Simulation summary

| Compound | Space group | Case | Functional | Remark | Result | experiment |
|---|---|---|---|---|---|---|
| cubic InPd | Pm-3m | - | optB86b-vdW | - | lattice parameter a 3.273 angstrom | a = 3.25 Å (B2) |
| triclinic MnZnSiO5 | P-1 | Ta at the Mn position (TaMn) (site 1 of 2), 1 out of 4 | r2SCAN | not the ground state | lattice parameter a 5.158 angstrom; unit-cell edge length b 5.413 angstrom; c 7.059 angstrom; doped-site bond distance d_avg, averaged over the 6 nearest neighbours 1.972 angstrom; atomic volume change ΔΩ/Ω0 5.198 % | - |
| Ba2Zn7In | C222 | - | r2SCAN | - | lattice parameter a 6.400 angstrom; unit-cell edge length b 6.404 angstrom; c 11.11 angstrom | - |
| tetragonal ZnEu2Ge2OS6 | P-42_1m | - | LDA | - | lattice parameter a 9.154 angstrom; c 5.961 angstrom | a = 9.397, c = 6.159 Å (powder XRD) |
| monoclinic CdS | C2 | - | PBEsol | - | lattice parameter a 6.945 angstrom; unit-cell edge length b 4.011 angstrom; c 9.416 angstrom; calculated density 5.487 g/cm³; mean nearest-neighbour (NN) spacing 2.540 angstrom; S–neighbour distance averaged over the 4 closest atoms 2.547 angstrom | CdS (P63mc): density = 4.82 g/cm³ (300 K) |
| Cs2CdGe3Se8 | P212121 | - | vdW-DF3-opt2 | - | lattice parameter a 7.702 angstrom; unit-cell edge length b 12.417 angstrom; c 17.929 angstrom | a = 7.705, b = 12.682, c = 17.821 Å (293 K, diffraction, on the paper's own axes) |
| CeCoGeH | - | (100) film, about 10 Å thick | PBEsol | - | lattice parameter a 3.962 angstrom; unit-cell edge length b 7.200 angstrom; height difference Δz between the highest and lowest atoms 8.161 angstrom | - |
| V2Al | I4/mmm | - | r2SCAN | - | lattice parameter a 3.109 angstrom; c 8.700 angstrom; calculated density 5.089 g/cm³; mean nearest-neighbour (NN) spacing 2.563 angstrom | - |
| C5H6O2 | P21/c | at 1.5 GPa | r2SCAN+D3(BJ) | - | lattice parameter a 8.591 angstrom; unit-cell edge length b 10.47 angstrom; c 10.91 angstrom; calculated density 1.611 g/cm³; mean nearest-neighbour (NN) spacing 1.115 angstrom; smallest first-neighbour distance of carbon 1.079 angstrom | C5H6O2 (P21/c): a = 9.1 Å (single crystal, 163 K, single-crystal X-ray diffraction, on the paper's own axes) |
| monoclinic W2SeS2Te | Cm | - | r2SCAN+rVV10 | - | lattice parameter a 27.19 angstrom; unit-cell edge length b 3.287 angstrom; c 5.665 angstrom; calculated density 8.524 g/cm³; mean nearest-neighbour (NN) spacing 2.478 angstrom; ∠(a, c) of the conventional cell 100.7 deg | - |
| trigonal Ni5Pd7Co2 | P3m1 | Au at the Ni position (AuNi) (site 5 of 5), 20% Au-doped | r2SCAN | - | lattice parameter a 2.707 angstrom; c 30.06 angstrom; doped-site bond distance d_avg, averaged over the 12 nearest neighbours 2.772 angstrom; atomic volume change ΔΩ/Ω0 4.139 % | - |
| trigonal GeSi10C | P3m1 | Ga at the Si position (GaSi) (site 2 of 10), 1 out of 40 | r2SCAN | - | lattice parameter a 3.748 angstrom; c 18.53 angstrom; doped-site bond distance d_avg, averaged over the 4 nearest neighbours 2.363 angstrom; atomic volume change ΔΩ/Ω0 0.192 % | - |
| SrCuO2 | Cmcm | - | r2SCAN | - | lattice parameter a 3.595 angstrom; unit-cell edge length b 16.15 angstrom; c 3.927 angstrom | a = 3.57, b = 16.32, c = 3.91 Å (300 K, on the paper's own axes) |
| rhombohedral GeSi4C2 | R3m | (0001) biaxial strain, ε = +1% | r2SCAN | - | lattice parameter a 3.416 angstrom; c 60.66 angstrom; calculated density 3.397 g/cm³; mean nearest-neighbour (NN) spacing 1.995 angstrom; smallest first-neighbour distance of germanium 2.068 angstrom; longest center-to-vertex distance in the Ge coordination polyhedron 2.427 angstrom | - |
| tetragonal YLa6S8 | I4/mmm | - | r2SCAN | - | lattice parameter a 8.278 angstrom; c 11.71 angstrom | - |
| hexagonal Fe3Sc2Si | P6_3/mmc | Ge at the Si position (GeSi), 1 out of 6 | r2SCAN | - | lattice parameter a 5.008 angstrom; c 8.091 angstrom; doped-site bond distance d_avg, averaged over the 6 nearest neighbours 2.539 angstrom; atomic volume change ΔΩ/Ω0 0.636 % | - |
| rhombohedral AlZn2Y4Mg | R-3m | - | r2SCAN | - | lattice parameter a 5.144 angstrom; c 25.28 angstrom | - |
| Na3As-type Li3P | - | at p = 3 GPa | r2SCAN | doubtful | lattice parameter a 4.129 angstrom | Li3P (Na3As type, P63/mmc) at ambient pressure: a = 4.26, c = 7.58 Å |
| rhombohedral Ti2NbHf2C5 | R-3m | vanadium at the Ti position, 1 out of 8 | r2SCAN | - | lattice parameter a 3.174 angstrom; c 38.67 angstrom; doped-site bond distance d_avg, averaged over the 6 nearest neighbours 2.177 angstrom; atomic volume change ΔΩ/Ω0 -0.585 % | - |
| LiBSe2 | I-42d | at 4.5 GPa | r2SCAN | - | lattice parameter a 5.584 angstrom; c 8.525 angstrom; calculated density 4.390 g/cm³; mean nearest-neighbour (NN) spacing 2.154 angstrom; smallest first-neighbour distance of lithium 2.472 angstrom; longest center-to-vertex distance in the Li coordination polyhedron 2.472 angstrom | - |
| MgSnF6 | P312 | - | HSE06 | - | lattice parameter a 5.001 angstrom; c 4.733 angstrom; calculated density 4.162 g/cm³; mean nearest-neighbour (NN) spacing 1.981 angstrom | - |
| monoclinic V3Ti2C4 | C2/m | Cr at the vanadium position (Cr(V)) (5-fold site), 1 out of 9 | r2SCAN | - | lattice parameter a 9.780 angstrom; unit-cell edge length b 2.953 angstrom; c 7.251 angstrom; doped-site bond distance d_avg, averaged over the 5 nearest neighbours 2.038 angstrom; atomic volume change ΔΩ/Ω0 -0.496 % | - |
| rhombohedral Ni4Pt2Co | R3m | - | r2SCAN | - | lattice parameter a 2.623 angstrom; c 43.54 angstrom; calculated density 13.13 g/cm³; mean nearest-neighbour (NN) spacing 2.525 angstrom; closest atom–atom distance 2.444 angstrom | - |
| SnPbCd2Br4I4 | P-1 | +2.25% biaxial strain in the (100) plane | r2SCAN+rVV10 | - | lattice parameter a 7.876 angstrom; unit-cell edge length b 8.147 angstrom; c 8.725 angstrom; calculated density 5.217 g/cm³; mean nearest-neighbour (NN) spacing 2.916 angstrom; smallest first-neighbour distance of tin 3.004 angstrom | - |
| Pb5S2SeTe2 | I4mm | at 2 GPa | HSE06 | - | lattice parameter a 4.358 angstrom; c 31.12 angstrom; calculated density 8.059 g/cm³; mean nearest-neighbour (NN) spacing 2.930 angstrom; smallest first-neighbour distance of lead 2.795 angstrom; longest center-to-vertex distance in the Pb coordination polyhedron 3.476 angstrom | - |
| RbNiO6I | P312 | at 4.5 GPa | HSE06 | - | lattice parameter a 4.888 angstrom; c 6.157 angstrom; calculated density 4.785 g/cm³; mean nearest-neighbour (NN) spacing 1.950 angstrom; smallest first-neighbour distance of rubidium 2.744 angstrom; longest center-to-vertex distance in the Rb coordination polyhedron 2.744 angstrom | - |
| alpha-quartz GeO2 | P3121 | - | BEEF-vdW | - | lattice parameter a 5.098 angstrom; c 5.789 angstrom | a = 4.989, c = 5.653 Å (single crystal, 295 K, single-crystal X-ray diffraction) |
| RuSe2 | Pa-3 | - | r2SCAN | - | lattice parameter a 5.977 angstrom | a = 5.93 Å (C2 (pyrite type), diffraction) |
| C7H6FN3O4S2 | P1 | -1.2% biaxial strain in the (001) plane | HSE06+D3 | - | lattice parameter a 4.800 angstrom; unit-cell edge length b 6.141 angstrom; c 8.928 angstrom; calculated density 1.848 g/cm³; mean nearest-neighbour (NN) spacing 1.227 angstrom; smallest first-neighbour distance of nitrogen 1.015 angstrom | - |
| rhombohedral SnMnTl4F12 | R-3m | (0001) biaxial strain, ε = +1% | r2SCAN | - | lattice parameter a 6.111 angstrom; c 29.24 angstrom; calculated density 6.423 g/cm³; mean nearest-neighbour (NN) spacing 2.139 angstrom; smallest first-neighbour distance of thallium 2.971 angstrom; longest center-to-vertex distance in the Tl coordination polyhedron 3.072 angstrom | - |
| orthorhombic Ni4CoFe2 | Imm2 | - | PBEsol | - | lattice parameter a 2.453 angstrom; unit-cell edge length b 3.498 angstrom; c 17.33 angstrom; calculated density 9.054 g/cm³; mean nearest-neighbour (NN) spacing 2.452 angstrom | - |
| trigonal Ti3SO5 | P31m | - | HSE06+D3 | - | lattice parameter a 5.248 angstrom; c 5.307 angstrom; calculated density 3.354 g/cm³; mean nearest-neighbour (NN) spacing 2.001 angstrom | - |